- MnPd5P (tetragonal anti-CeCoIn5 type, P4/mmm, Z = 1, 300 K, single-crystal XRD): unit cell volume (measured) 104.4 Å³
- SnO2 (cassiterite, P42/mnm, Z = 2): unit cell volume (measured) 71.15 Å³
- In2HgSe4 (I-4, Z = 2, diffraction): unit cell volume (measured) 392 Å³
- BH4C6NClO2F3 (C2/c, Z = 8, 120 K, diffraction): unit cell volume (measured) 1753 Å³
- MnO2 (pyrolusite (β, rutile type), P42/mnm, Z = 2): unit cell volume (measured) 55.78 Å³
- KSrB5O9 (P21/c, Z = 4, 296 K, diffraction): unit cell volume (measured) 757.6 Å³
- CuMn2O4 (Fd-3m, Z = 8): unit cell volume (measured) 584.7 Å³
- Cr2CuH4O9 (P21/c, Z = 4, diffraction): unit cell volume (measured) 723.9 Å³
- EuMnBi2 (I4/mmm, 16 atoms per cell): unit cell volume (measured) 460.3 Å³
- V6PbO11 (P63mc, Z = 2, diffraction): unit cell volume (measured) 380.4 Å³
- Cs2PoI6 (Fm-3m, 36 atoms per cell, diffraction): unit cell volume (measured) 1639 Å³
- CaZn2As2H8O12 (Pc, 50 atoms per cell, diffraction): unit cell volume (measured) 543.4 Å³
- CeRu2P2 (I4/mmm, Z = 2): unit cell volume (measured) 165.6 Å³
- LuPd2Pb (Fm-3m, 16 atoms per cell, powder X-ray diffraction): unit cell volume (measured) 304.8 Å³
- Bi2Te2S (R-3m, hexagonal axes, 15 atoms per cell, diffraction): unit cell volume (measured) 487.2 Å³
- Cu2O (cubic, Pn-3m, Z = 2): unit cell volume (measured) 77.31 Å³
- RbVP2O7 (P21/c, 44 atoms per cell, diffraction): unit cell volume (measured) 598.9 Å³
- CaMg2 (C14, P63/mmc, Z = 4): unit cell volume (measured) 340.2 Å³
- Cs2TiCl6 (Fm-3m, 36 atoms per cell, powder X-ray diffraction): unit cell volume (measured) 1072 Å³
- CuBiSCl2 (Cmcm, Z = 4, X-ray diffraction on powder and single crystals): unit cell volume (measured) 436.3 Å³
- Co3P2H2O9 (P21/c, 64 atoms per cell, 150 K, diffraction): unit cell volume (measured) 704.1 Å³
- Na3GaB4O9 (P21/m, 34 atoms per cell, 293 K, diffraction): unit cell volume (measured) 361.3 Å³
- LiRuF6 (R-3, hexagonal axes, 24 atoms per cell, 299 K, synchrotron powder XRD): unit cell volume (measured) 301.5 Å³
- Na5YW4O16 (I41/a, 104 atoms per cell, 300 K, diffraction): unit cell volume (measured) 1483 Å³
- Ho2O3 (cubic, Ia-3, 80 atoms per cell): unit cell volume (measured) 1193 Å³
- Ce3MnBi5 (P63/mcm, 18 atoms per cell, 193 K, diffraction): unit cell volume (measured) 516.6 Å³
- NaAlO2 (α-NaFeO2 type, R-3m, hexagonal axes, Z = 3): unit cell volume (measured) 113.1 Å³
- AgGaTe2 (I-42d, Z = 4): unit cell volume (measured) 472.1 Å³
- ThO2 (thorianite, fluorite type, Fm-3m, 12 atoms per cell): unit cell volume (measured) 175.2 Å³
- KZr6I14 (Cmce, 84 atoms per cell, diffraction): unit cell volume (measured) 2967 Å³
- As2O3 (P21/c, 20 atoms per cell, 100 K, diffraction): unit cell volume (measured) 325 Å³
- Ba2FeWO6 (I4/mmm, 20 atoms per cell, diffraction): unit cell volume (measured) 267.7 Å³